K2AlF5 in P4/mmm
functional: r2SCAN+rVV10
bulk modulus B: 33 GPa

rock-salt YSe
functional: DFT (PBE)
cell volume per atom: 24.0 Å3/atom
experiment: volume = 23.19 Å³/atom (diffraction)

rhombohedral Mg3In2 in R-3m, no. 166
functional: DFT (PBEsol)
frequency of the lowest Γ-point optical mode (negative values denote imaginary frequencies): 75.26 1/cm

C15 CaNi2
functional: DFT (r2SCAN)
e-ph coupling constant: 0.223
electron MFP at 300 K: 6.175 nm

trigonal CaMg2As2 in P-3m1, no. 164, (0001)-plane biaxial strain: +1.5%
functional: DFT (PBEsol)
(0001) out-of-plane strain: -0.931 %

monoclinic Li6Zr2O7 in C2/c, no. 15
functional: DFT (r2SCAN)
CBM effective mass: 1.01 m_e

rhombohedral Hf2CP in R3m, no. 160
functional: SevenNet-0 (machine-learned potential)
frequency of the lowest Γ-point optical mode (negative values denote imaginary frequencies): 63.15 1/cm

orthorhombic KCN in Imm2, no. 44
functional: DFT (r2SCAN)
net spin moment: 0.00 μB/atom

RhIrO4 in P2/c
functional: DFT (r2SCAN)
density ρ: 9.57 g/cm3
E_compound − E_competing phases: 77 meV atom⁻¹
E_coh per atom: 4.89 eV atom⁻¹
total density of states (TDOS) at E_F: 0.65 per eV per atom

hexagonal Al3Ge in P6_3/mmc, no. 194
functional: DFT (r2SCAN)
cell volume per atom: 16.5 Å3/atom

Lu2ScIn in P4/mmm
functional: DFT (r2SCAN)
net spin moment: 0.00 μB/atom

rhombohedral Bi5Sb3 in R3m, no. 160, at 1.5 GPa
functional: PBE+rVV10L
cell volume per atom: 32.9 Å3/atom

monoclinic FeSeCl8 in Cm, no. 8
functional: r2SCAN+rVV10
net spin moment: 0.00 μB/atom

cubic ScZrCoZn in F-43m, no. 216
functional: DFT (PBE)
maximum local magnetic moment: 0.78 Bohr magnetons
μ_0M_s: 0.00 T
modulus of the electron spin polarization P(E_F): 0.0 %
min(E_non-FM) − E_FM: -12.6 meV per magnetic atom

monoclinic BaCu2Cl6 in P2_1, no. 4
functional: r2SCAN+rVV10
density ρ: 3.35 g/cm3
E_compound − E_competing phases: 67 meV atom⁻¹
E_coh per atom: 3.52 eV atom⁻¹

tetragonal NaBaSi2O6 in P4/mmm, no. 123
functional: DFT (r2SCAN)
formation energy: -2.44 eV atom⁻¹

orthorhombic NaBaOsH7 in C222_1, no. 20
functional: DFT (PBEsol)
formation energy: -0.42 eV atom⁻¹

dolomite (CaMgC2O6), (0001)-plane biaxial strain: -2%
functional: DFT (PBEsol)
elastic strain energy: 6.007 meV atom⁻¹
direction-averaged in-plane stress σ_ip (positive for tension): -4.315 GPa

NaSc(SO4)2 in P3
functional: r2SCAN+rVV10
net spin moment: 0.00 μB/atom

tetragonal Li2GaAlTe4 in I-4, no. 82
functional: hybrid DFT (HSE06)
calculated minimum direct energy gap: 2.89 eV
calculated band-gap energy (incl. SOC): 2.27 eV

trigonal Na3TbICl5 in P3c1, no. 158
functional: r2SCAN+rVV10
cell volume per atom: 27.0 Å3/atom

orthorhombic Sr2Mg2In in Immm, no. 71, wavelength: 350, thickness: 10
functional: DFT (PBEsol)
lowest plasma energy E_p over electric-field directions: 3.19 eV
ratio of the second-largest to the largest principal plasma energy: 0.90
350 nm reflectivity: 49 %
plasmonic figure of merit −ε′/ε″ at 350 nm: 0.61
L*: 84
colour coordinate a*: 0.00

monoclinic AgCdVO4 in Cc, no. 9
functional: DFT (r2SCAN)
density ρ: 5.66 g/cm3
E_compound − E_competing phases: 34 meV atom⁻¹
E_coh per atom: 4.58 eV atom⁻¹

rhombohedral CaTi3N4 in R-3m, no. 166
functional: DFT (r2SCAN)
calculated energy band gap: 0.00 eV